DFT results

Lu2C3N6 [R-3c] by PET-MAD-S 1.6 (machine-learned potential) → formation energy from the elements -0.96 eV/atom
fcc Ag (100) on top of monoclinic Bi2O3 (010) by r2SCAN+rVV10 with HSE06 band edges (remark: this method failed a lab check: a barrier's change between two metals on one substrate) → p-SBH 2.19 eV
SrAgBiS3 [P21/m] by r2SCAN+rVV10 → per-atom electron population of the occupied Ag(4d) states 9.8, Ag 4d-band center vs. VBM (occupied states) -3.74 eV, per-atom electron population of the occupied Bi(6s) states 2.0, Bi 6s-band center vs. VBM (occupied states) -10.27 eV, per-atom electron population of the occupied Bi(6p) states 2.2, per-atom electron population of the occupied S(3p) states 5.0
Cs3RbZn2Ge2 [Pm] by HSE06 → calculated bandgap energy 0.84 eV
HgZn2Te3 [Cc], (33-1) surface by r2SCAN+rVV10 → specific surface energy 0.37 J/m^2
VMo2Ge2 [P4/mbm] by r2SCAN → formation energy from the elements -0.03 eV/atom
CaPt6Ga4 [P-6m2] by r2SCAN → ε2 at 0.5 eV excluding the intraband (Drude) term 88, ε2 at 0.75 eV excluding the intraband (Drude) term 55, ε2 at 1 eV excluding the intraband (Drude) term 32, ε2 at 1.25 eV excluding the intraband (Drude) term 23, ε2 at 1.5 eV excluding the intraband (Drude) term 25, ε2 at 2 eV excluding the intraband (Drude) term 19
TlPuSe2 [R-3m] by r2SCAN+rVV10 shifted to the HSE06 gap → calculated absorption edge offset above Eg 0.60 eV, absorption threshold for vertical transitions at α = 10 μm⁻¹ 2.70 eV, α_direct at λ = 589 nm 0.00 per μm, theoretical maximum power conversion efficiency of a 0.5 μm thick solar cell from direct absorption 9.0 %
bixbyite Sc2O3, H-on-O substitution by r2SCAN with HSE06 band edges → number of unpaired electrons (q = +1) 0.00, number of unpaired electrons (q = 0) 1, number of unpaired electrons (q = -1) 0.00
K2PbZr3O8 [R3m] by r2SCAN with spin–orbit coupling → r2SCAN band gap with spin-orbit coupling 3.84 eV
AgAuGa2Te4 [I-4], holes by r2SCAN with spin–orbit coupling (remark: The undoped crystal's own electrons and holes change the coefficient by 10 μV/K or more up to 10¹⁸ per cm³ at 300 K, up to 10¹⁹ at 600 K and up to 10¹⁹ at 900 K, and the second set's often at heavier doping and lower temperature too. Those values, of which some even have their sign reversed, hang on the gap, and on giving electrons and holes the same relaxation time. r2SCAN usually makes a gap too narrow. HSE06 gives these bands a gap of 0.58 eV) → thermopower S with 1e+18 carriers/cm³ at 300 K 331 μV/K, thermopower S with 1e+19 carriers/cm³ at 300 K 184 μV/K, thermopower S with 1e+20 carriers/cm³ at 300 K 86 μV/K, thermopower S with 1e+21 carriers/cm³ at 300 K 32 μV/K
BaMg2Si2 [I4/mmm] by optB86b-vdW → cell volume per atom 23.6 Å^3/atom; vs measured: volume 23.98 Å³/atom (diffraction)
HfGeS4 [Cmc21], at 600 kelvin by r2SCAN+rVV10 → ω at 50% κph accumulation 57 cm⁻¹, ω at 90% κph accumulation 130 cm⁻¹
ScPd2Sb [Immm] by r2SCAN+SOC → cell volume per atom 17.7 Å^3/atom
Ag2GeS3 [Cc] by r2SCAN with spin–orbit coupling (remark: The undoped crystal's own electrons and holes change the coefficient by 10 μV/K or more up to 10¹⁹ per cm³ at 900 K, and the second set's often at heavier doping and lower temperature too. Those values, of which some even have their sign reversed, hang on the gap, and on giving electrons and holes the same relaxation time. r2SCAN usually makes a gap too narrow. HSE06 gives these bands a gap of 1.54 eV) → Seebeck coefficient along the most conductive principal axis at 600 K without doping -528 μV/K, Seebeck coefficient along the most conductive principal axis at 900 K without doping -369 μV/K, S (undoped, second-best conducting axis, 600 K) -604 μV/K, S (undoped, second-best conducting axis, 900 K) -408 μV/K, S (undoped, third-best conducting axis, 600 K) -646 μV/K, S (undoped, third-best conducting axis, 900 K) -428 μV/K
B3N2P [C222], under an applied pressure of 6 GPa by GFN1-xTB (tight binding) → cell volume per atom 7.7 Å^3/atom
Cs2Zn3RhF12 [R-3m] by HSE06 → calculated bandgap energy 1.22 eV
BaPdAuGe2 [P4/nmm] by r2SCAN → spectral width of the hyperbolic regime 0.00 eV, mean ε2 over 800–2500 nm (interband only, no Drude term) 32
Mg2GeSn3O6 [Cm] by MGGAC → harmonic average of the effective mass of holes over crystal directions 1.381 m₀
PbSbF7 [P-1], electrons by r2SCAN with spin–orbit coupling → thermopower S with 1e+18 carriers/cm³ at 600 K -625 μV/K, thermopower S with 1e+19 carriers/cm³ at 600 K -428 μV/K, thermopower S with 1e+20 carriers/cm³ at 600 K -236 μV/K, thermopower S with 1e+21 carriers/cm³ at 600 K -71 μV/K
RuSeS [Pmn21] by r2SCAN → K/μ 1.52, longitudinal acoustic velocity 6.45 km s⁻¹, vt 3.82 km s⁻¹, mean sound speed 4.23 km s⁻¹, Debye temperature θD 491 K, κ_min 1.2 W/mK
Ca3MgC4N8 [R-3m] by r2SCAN → cell volume per atom 13.5 Å^3/atom
Td-WTe2/monolayer α-In2Se3 (octahedral In down) contact by r2SCAN+rVV10 → unrelaxed work of adhesion 0.253 J/m^2, interface distance d 3.427 angstrom, work function Φ of the contact 4.738 eV, ΔE_vac on adding the sheet -0.799 eV
bilayer of RhBr3 by r2SCAN+rVV10 (remark: this method failed a lab check: normal stiffness) → normal interface stiffness (Knn) 48.8 GPa/nm